First-principles data

According to PBEsol, ScVO4 [P2/c] (at 3 GPa) (remark: without LO-TO splitting) has a highest zone-center phonon of 856 cm-1. When ScVO4 (I41/a) at ambient pressure is measured, the highest zone-centre phonon is 826.1 cm⁻¹ (powder, Raman). At the r2SCAN level, Hf6 Sn2 Zn1 [P-62m, No. 189] shows a permittivity at 633 nm (ε1) of 2.4 and a permittivity at 633 nm (ε2) of 24.